r²SCAN predicts that SrCaGe (Pnma, orthorhombic) has a heat capacity Cv at 50 K of 31.5 J/(mol K), a heat capacity Cv at 100 K of 56.7 J/(mol K), a heat capacity Cv at 200 K of 69.3 J/(mol K), a heat capacity Cv at 298 K of 72.3 J/(mol K), a heat capacity Cv at 600 K of 74.1 J/(mol K) and a heat capacity Cv at 1000 K of 74.7 J/(mol K).

r²SCAN gives ZrTiPt6 (P6_3/mmc, hexagonal) a ΔE_hull of 17 meV/atom, a cohesive energy Ec of 6.56 eV/atom, a Fermi-level density of states of 0.13 per eV per atom, a Sommerfeld constant without mass enhancement of 2.56 mJ/(mol K²), a density ρ of 17.31 g/cm^3 and a formation energy E_f calculated with spin–orbit coupling (SOC) of -0.975 eV/atom.

PBEsol+DMFT predicts that ScNi2In (Immm, orthorhombic) has a linear specific heat coefficient γ of 7.144 mJ/(mol K²).

r²SCAN predicts that Gd4C2Br3 (Pnma, orthorhombic) has a ΔE_hull of 0.0 meV/atom, a cohesive energy Ec of 5.24 eV/atom, a Fermi-level density of states of 0.19 per eV per atom, a Sommerfeld constant without mass enhancement of 4.05 mJ/(mol K²) and a density ρ of 7.07 g/cm^3.

r²SCAN gives Sc4Nb2N3S3 (C2/c, monoclinic) a ΔE_hull of 121 meV/atom, a cohesive energy Ec of 6.18 eV/atom, a Fermi-level density of states of 0.31 per eV per atom, a Sommerfeld constant without mass enhancement of 8.9 mJ/(mol K²) and a density ρ of 5.00 g/cm^3.

r²SCAN predicts that Ni7Si (Fm-3m, cubic) has a heat capacity Cv at 50 K of 25.6 J/(mol K), a heat capacity Cv at 100 K of 94.4 J/(mol K), a heat capacity Cv at 200 K of 160.8 J/(mol K), a heat capacity Cv at 298 K of 180.8 J/(mol K), a heat capacity Cv at 600 K of 194.4 J/(mol K) and a heat capacity Cv at 1000 K of 197.6 J/(mol K).

PBEsol+DMFT predicts that Mo2Co3Pt4 (C2/m, monoclinic) has a linear specific heat coefficient γ of 47.781 mJ/(mol K²).

r²SCAN gives BaZn2Al2 (I4/mmm, tetragonal) a ΔE_hull of 52 meV/atom, a cohesive energy Ec of 2.66 eV/atom, a Fermi-level density of states of 0.46 per eV per atom, a Sommerfeld constant without mass enhancement of 5.45 mJ/(mol K²) and a density ρ of 4.69 g/cm^3.

PBEsol+DMFT predicts that a sheet of RuI3 (R-3) (1 layer) has a linear specific heat coefficient γ of 31.048 mJ/(mol K²).

In the lab, ZrW2O8 (α, P213) shows a standard entropy of 257.96 J/(mol K) (298.15 K). r²SCAN predicts that ZrW2O8 (Pmn2_1, orthorhombic) has a vibrational entropy S_vib at T = 50 K of 32 J/(mol K), a vibrational entropy S_vib at T = 100 K of 85 J/(mol K), a vibrational entropy S_vib at T = 200 K of 180 J/(mol K), a vibrational entropy S_vib at T = 298 K of 255 J/(mol K), a vibrational entropy S_vib at T = 600 K of 415 J/(mol K) and a vibrational entropy S_vib at T = 1000 K of 546 J/(mol K).

As measured, FeTe2 (Pnnm) has a standard entropy of 100.2 J/(mol K) (298.15 K, calorimetry). r²SCAN predicts that marcasite FeTe2 (Pnnm) has a vibrational entropy S_vib at T = 50 K of 7.2 J/(mol K), a vibrational entropy S_vib at T = 100 K of 28.8 J/(mol K), a vibrational entropy S_vib at T = 200 K of 67.8 J/(mol K), a vibrational entropy S_vib at T = 298 K of 94.8 J/(mol K), a vibrational entropy S_vib at T = 600 K of 145.5 J/(mol K) and a vibrational entropy S_vib at T = 1000 K of 183.3 J/(mol K).

r²SCAN gives Cs2KAm2Si4O14 (Cmmm, orthorhombic) a ΔE_hull of 2 meV/atom, a cohesive energy Ec of 5.66 eV/atom, a Fermi-level density of states of 0.03 per eV per atom, a Sommerfeld constant without mass enhancement of 1.8 mJ/(mol K²), a density ρ of 5.06 g/cm^3 and a formation energy E_f calculated with spin–orbit coupling (SOC) of -2.865 eV/atom.

r²SCAN predicts that BaAgPdF6 (P1, triclinic) has a vibrational entropy S_vib at T = 50 K of 41.4 J/(mol K), a vibrational entropy S_vib at T = 100 K of 104.4 J/(mol K), a vibrational entropy S_vib at T = 200 K of 209.7 J/(mol K), a vibrational entropy S_vib at T = 298 K of 286.2 J/(mol K), a vibrational entropy S_vib at T = 600 K of 432.9 J/(mol K) and a vibrational entropy S_vib at T = 1000 K of 545.4 J/(mol K).

r²SCAN predicts that Co2ZnGe2 (Pmmn) has a ΔE_hull of 69 meV/atom, a cohesive energy Ec of 3.76 eV/atom, a Fermi-level density of states of 0.49 per eV per atom, a Sommerfeld constant without mass enhancement of 5.70 mJ/(mol K²) and a density ρ of 8.18 g/cm^3.

r²SCAN gives Ce6Mg23C (Fm-3m, cubic) a ΔE_hull of 0.0 meV/atom, a cohesive energy Ec of 2.46 eV/atom, a Fermi-level density of states of 0.62 per eV per atom, a Sommerfeld constant without mass enhancement of 43.5 mJ/(mol K²) and a density ρ of 3.10 g/cm^3.

r²SCAN predicts that La5Zn3 (P4/mmm, tetragonal) has a ΔE_hull of 3 meV/atom, a cohesive energy Ec of 3.27 eV/atom, a Fermi-level density of states of 0.85 per eV per atom, a Sommerfeld constant without mass enhancement of 15.92 mJ/(mol K²) and a density ρ of 6.31 g/cm^3.

r²SCAN gives CoPd6Cu3 (P2_1/m, monoclinic) a ΔE_hull of 32 meV/atom, a cohesive energy Ec of 4.15 eV/atom, a Fermi-level density of states of 0.46 per eV per atom, a Sommerfeld constant without mass enhancement of 10.8 mJ/(mol K²) and a density ρ of 10.76 g/cm^3.

GGA-PBEsol gives AgBaAs (P-6m2, hexagonal) an entropy at 298.15 K of 133.95 J/(mol K).

r²SCAN predicts that Zr3Au2Zn (P4/mmm, tetragonal) has a ΔE_hull of 65 meV/atom, a cohesive energy Ec of 4.67 eV/atom, a Fermi-level density of states of 0.63 per eV per atom, a Sommerfeld constant without mass enhancement of 8.82 mJ/(mol K²), a density ρ of 10.39 g/cm^3 and a formation energy E_f calculated with spin–orbit coupling (SOC) of -0.467 eV/atom.

r²SCAN gives Ag3In alloyed with Ni at 5 of 15 Ag positions (remark: it fails the test of stability) a volume change on formation from the elements of -8.20 %, a formation energy of 0.00767 eV/atom and an energy above the convex hull of competing phases of 0.11 eV/atom.

r²SCAN gives Sc4Zn3In (R-3m) a ΔE_hull of 9 meV/atom, a cohesive energy Ec of 3.30 eV/atom, a Fermi-level density of states of 0.80 per eV per atom, a Sommerfeld constant without mass enhancement of 15.12 mJ/(mol K²) and a density ρ of 5.23 g/cm^3.

r2SCAN+U, harmonic predicts that CuFeO3 (R-3) has a high-to-low edge ratio of the lowest vibrational band gap in r2SCAN with a Hubbard U correction (1 if no gap exists) of 1.02, a zero-point energy (r2SCAN+U) of 66.8 meV/atom and a lattice vibrational entropy at 298 K from r²SCAN+U harmonic phonons of 84.5 J/(mol K).

GGA-PBEsol gives BaMg2SbBi (P3m1, trigonal) an entropy at 298.15 K of 205.40 J/(mol K).

r²SCAN gives Sc4InAl (P-6m2, hexagonal) a ΔE_hull of 5 meV/atom, a cohesive energy Ec of 4.10 eV/atom, a Fermi-level density of states of 0.80 per eV per atom, a Sommerfeld constant without mass enhancement of 11.28 mJ/(mol K²) and a density ρ of 4.01 g/cm^3.

PBEsol+DMFT predicts that HfTiZr2O2 (Cm) has a linear specific heat coefficient γ of 4.956 mJ/(mol K²).

PBEsol+DMFT predicts that CoNi3Al3(110) surface (Imm2, orthorhombic) (slab thickness = 10.5 Å) has a linear specific heat coefficient γ of 28.861 mJ/(mol K²).

r2SCAN, harmonic gives SrYCuS3 (Pnma, orthorhombic) a band-edge frequency ratio f_upper/f_lower of the first phononic bandgap calculated with r2SCAN (1 if no gap exists) of 1.07, a r2SCAN ZPE of 33.6 meV/atom and a lattice vibrational entropy (r2SCAN, T = 298 K) of 192.6 J/(mol K).

r2SCAN+rVV10 gives Cd3BeTe4 (P-43m) a vibrational entropy S_vib at T = 50 K of 68.0 J/(mol K), a vibrational entropy S_vib at T = 100 K of 151.2 J/(mol K), a vibrational entropy S_vib at T = 200 K of 264.8 J/(mol K), a vibrational entropy S_vib at T = 298 K of 338.4 J/(mol K), a vibrational entropy S_vib at T = 600 K of 473.6 J/(mol K) and a vibrational entropy S_vib at T = 1000 K of 574.4 J/(mol K).

r2SCAN+DMFT at 600 K with a fixed double counting gives Ti2CuGa (P4/mmm, tetragonal) a percentage of magnetic-ion-derived states at the poorer edge of the DMFT gap Eg, reported as 0 if Eg is zero or set by a wide band of 0.00 % and an electronic heat capacity coefficient by DMFT of 16 mJ/(mol K²).

r2SCAN+rVV10 predicts that non-crystalline silicon (2.285 g/cc) (remark: a learned potential made the glass) has a lattice vibrational entropy at 300 K of 2.49 k_B per atom and a vibrational zero-point energy of 58.2 meV/atom.

When FeGe (P213) is measured, the Sommerfeld coefficient is 10.6 mJ/(mol K²) (at low temperatures, from the heat capacity, on single crystals). PBEsol+DMFT gives hexagonal FeGe (uniaxial [0001] strain of -3%) a linear specific heat coefficient γ of 41.18 mJ/(mol K²).

r²SCAN predicts that Ti4In5Al2 (P2/m, monoclinic) has a ΔE_hull of 56 meV/atom, a cohesive energy Ec of 3.71 eV/atom, a Fermi-level density of states of 0.43 per eV per atom, a Sommerfeld constant without mass enhancement of 11.2 mJ/(mol K²) and a density ρ of 6.47 g/cm^3.